formula, symmetry, case, method, remark, result, experiment
RuO2, P42/mnm, on the lattice of RhO2, DFT (PBEsol), -, resistivity from phonons at 300 K (in the basal plane) 40.71 μΩ cm; resistivity from phonons at 300 K (along c) 42.09 μΩ cm; electron-phonon coupling constant λ 1.030; electrons' mean free path at 300 K 4.306 nm, "unstrained RuO2 (P42/mnm): resistivity = 40 μΩ cm (298 K), resistivity = 36 μΩ cm (along c, 295 K, AC four-probe)"
PbSb2O6-type strontium metaantimonate, -, -, PET-OMAD-S (machine-learned potential), -, volume 15 Å³ per atom, "volume = 14.35 Å³/atom (294 K, diffraction)"
Sr12Ni2Sn5, "P-6, no. 174", -, DFT (r2SCAN), -, calculated band gap 0.0 eV, -
NaSbF6, Fm-3m, at 3 GPa, DFT (LDA), doubtful, hole mass (harmonic mean over directions) 3.614 m_e, -
Zr2MoAl, "Fm-3m, no. 225", -, "PET-OMAD, quasi-harmonic to first order (on a structure that the potential relaxed and DFT didn't)", -, mean linear thermal expansion at 300 K by a learned potential 8.4 10⁻⁶/K; mean linear thermal expansion from 300 to 1000 K by a learned potential 8.8 10⁻⁶/K; mean Grüneisen parameter at 300 K by a learned potential 1.53; thermal expansion along a at 300 K by a learned potential 8.4 10⁻⁶/K; thermal expansion along b at 300 K by a learned potential 8.4 10⁻⁶/K; thermal expansion along c at 300 K by a learned potential 8.4 10⁻⁶/K, -
rock-salt scandium mononitride, "Fm-3m, no. 225", uniaxial [001] strain of -1%, DFT (PBEsol), -, calculated band gap 0.0 eV, unstrained ScN (Fm-3m): band gap = 0.9 eV
AuCu3-type lanthanum tristannide, -, -, DFT (r2SCAN), -, "mean linear thermal expansion at 300 K in the full quasi-harmonic approximation by r2SCAN 23.5 10⁻⁶/K; share of the positive part of the expansion at 300 K that modes with a negative Grüneisen parameter cancel, by r2SCAN 0.0 %; thermal pressure coefficient with every mode excited by r2SCAN 3.46 MPa/K", linear thermal expansion coefficient = 18.8 10⁻⁶/K (293 K)
Ba2Co2O5, "Pmn21, no. 31", -, r²SCAN+U, -, energy of formation -2.0 eV per atom, -